Formula & Symmetry & Case & Method & Result & experiment \\
\hline
sperrylite (PtAs2) & - & - & r2SCAN meta-GGA & volume 18 Å³ per atom & volume 17.71 Å³/atom (diffraction) \\
platinum sulfide PtS2 & P-3m1 & sheet, layer count 3 & PET-MAD-S 1.6+D3(BJ) (machine-learned potential) & cleavage energy 0.5 J/m² & - \\
hafnium molybdenum nitride HfMoN & P3m1 & - & MACE-MPA-0 (machine-learned potential) & lowest optical phonon at the zone centre (negative if imaginary) 84.49 cm⁻¹ & - \\
AgSn5Sb3P & R3m & - & r2SCAN meta-GGA & share of sunlight that a flat surface absorbs 21 %; plasmonic quality −ε1/ε2 at 633 nm 0.90; reflectance at 633 nm 79 %; transmittance of daylight through a film 10 nm thick 11 %; contrast of the reflectance between polarisations at 633 nm 1 points; mean ε2 of the transitions between bands from 800 to 2500 nm 89.2 & - \\
sodium vanadium nitride NaVN2 & Cmce & - & r2SCAN meta-GGA & density 2.91 g/cm³; cohesive energy 4.65 eV/atom & - \\
rock-salt YS & - & biaxially strained by +0.8% in the (001) plane & DFT (PBEsol) & resistivity at 300 K 21 μΩ cm & - \\
lanthanum ruthenium iodide La3RuI3 & P-31m & - & r2SCAN+rVV10 & density 5.71 g/cm³; cohesive energy 4.50 eV/atom; states at Fermi level 0.689 per eV per atom & - \\
uranium oxide UO3 & P-3m1 & temperature: 300 & r2SCAN+rVV10 & share of the heat-carrying phonons' scattering that is by four-phonon collisions at 300 K by the Boltzmann equation in r2SCAN 7 %; free path beyond which half of the heat is carried at 300 K by the Boltzmann equation in r2SCAN 23.9 nm & - \\
lithium nickel fluoride LiNi2F5 & P-1 & - & DFT (PBE) & density 4.16 g/cm³; energy above competing phases 23 meV/atom; cohesive energy 4.11 eV/atom & - \\
Ag2RaGeTe4 & I222 & - & r2SCAN meta-GGA & density 6.19 g/cm³; cohesive energy 3.12 eV/atom & - \\
lanthanum nickel titanium oxide La2NiTiO6 & P21/m & - & DFT (PBE) & volume 12 Å³ per atom & - \\
TiSiO4 & I-4m2 & - & DFT (PBE) & lowest optical phonon at the zone centre (negative if imaginary) -29.35 cm⁻¹ & - \\